1. LaO (lanthanum monoxide) (space group Fddd): r2SCAN+rVV10 vibrational entropy at 50 K 7.0 J/(mol K), vibrational entropy at 100 K 19.8 J/(mol K), vibrational entropy at 200 K 42.6 J/(mol K), vibrational entropy at 298 K 59.4 J/(mol K), vibrational entropy at 600 K 92.0 J/(mol K), vibrational entropy at 1000 K 117.0 J/(mol K)
2. Ti10Ga6N (titanium gallium nitride) (space group P-31m): r2SCAN meta-GGA vibrational entropy at 50 K 29 J/(mol K), vibrational entropy at 100 K 124 J/(mol K), vibrational entropy at 200 K 321 J/(mol K), vibrational entropy at 298 K 468 J/(mol K), vibrational entropy at 600 K 748 J/(mol K), vibrational entropy at 1000 K 960 J/(mol K)
3. hexagonal yttrium hydroxide (Y(OH)3): r2SCAN meta-GGA vibrational entropy at 50 K 4.9 J/(mol K), vibrational entropy at 100 K 20.3 J/(mol K), vibrational entropy at 200 K 61.6 J/(mol K), vibrational entropy at 298 K 100.1 J/(mol K), vibrational entropy at 600 K 186.9 J/(mol K), vibrational entropy at 1000 K 259.7 J/(mol K); vs experiment: standard entropy 99.19 J/(mol K) (298.15 K, low-temperature calorimetry)
4. spinel zinc thioaluminate (ZnAl2S4): r2SCAN meta-GGA vibrational entropy at 50 K 7.7 J/(mol K), vibrational entropy at 100 K 36.4 J/(mol K), vibrational entropy at 200 K 105.7 J/(mol K), vibrational entropy at 298 K 161.7 J/(mol K), vibrational entropy at 600 K 274.4 J/(mol K), vibrational entropy at 1000 K 361.9 J/(mol K)
5. Sc-Zr-Nb compound ScZr2Nb (space group P4/mmm): r2SCAN meta-GGA energy above the ground-state hull 110 meV per atom, atomization energy per atom 5.36 eV atom⁻¹, total DOS at the Fermi energy 1.03 per eV per atom, bare Sommerfeld coefficient 9.76 mJ/(mol K²), mass per unit volume 5.99 g/cm^3
6. La9Sn3N2 (lanthanum tin nitride) (space group P-3m1): r2SCAN meta-GGA energy above the ground-state hull 46 meV per atom, atomization energy per atom 4.84 eV atom⁻¹, total DOS at the Fermi energy 0.81 per eV per atom, bare Sommerfeld coefficient 26.7 mJ/(mol K²), mass per unit volume 6.78 g/cm^3, formation energy E_f calculated with spin–orbit coupling (SOC) -0.931 eV atom⁻¹
7. V4SnGeC2 (space group P-6m2): r2SCAN meta-GGA energy above the ground-state hull 57 meV per atom, atomization energy per atom 5.59 eV atom⁻¹, total DOS at the Fermi energy 0.59 per eV per atom, bare Sommerfeld coefficient 11.20 mJ/(mol K²), mass per unit volume 6.91 g/cm^3, formation energy E_f calculated with spin–orbit coupling (SOC) -0.453 eV atom⁻¹
8. IrVO5 (iridium vanadium oxide) (space group C2/c): r2SCAN meta-GGA energy above the ground-state hull 65 meV per atom, atomization energy per atom 5.30 eV atom⁻¹, total DOS at the Fermi energy 0.11 per eV per atom, bare Sommerfeld coefficient 1.82 mJ/(mol K²), mass per unit volume 5.85 g/cm^3, formation energy E_f calculated with spin–orbit coupling (SOC) -1.604 eV atom⁻¹
9. ordered InSb0.5P0.5 (space group R3m): r2SCAN, harmonic, at constant volume lattice specific heat at 298 K in the harmonic approximation (r2SCAN) 47.0 J/(mol K)
10. GeSiY (space group Cmcm), element: Ge: r2SCAN, harmonic, at constant volume lattice specific heat at 298 K in the harmonic approximation (r2SCAN) 69.3 J/(mol K)
11. Sr23BeHf4O32 (strontium beryllium hafnium oxide) (space group Cm): a learned potential, harmonic, on a structure that the potential relaxed and DFT didn't upper-to-lower edge frequency ratio of the lowest phonon band gap (machine-learning potential, 1 if no gap) 1.03, zero-point energy from a machine-learned potential 51.2 meV per atom, harmonic lattice entropy at 298 K from ML force field phonons 1458 J/(mol K)
12. ZrIr (space group Pm-3m): r2SCAN meta-GGA energy above the ground-state hull 129 meV per atom, atomization energy per atom 7.25 eV atom⁻¹, total DOS at the Fermi energy 0.86 per eV per atom, bare Sommerfeld coefficient 4.08 mJ/(mol K²), mass per unit volume 13.18 g/cm^3, formation energy E_f calculated with spin–orbit coupling (SOC) -0.830 eV atom⁻¹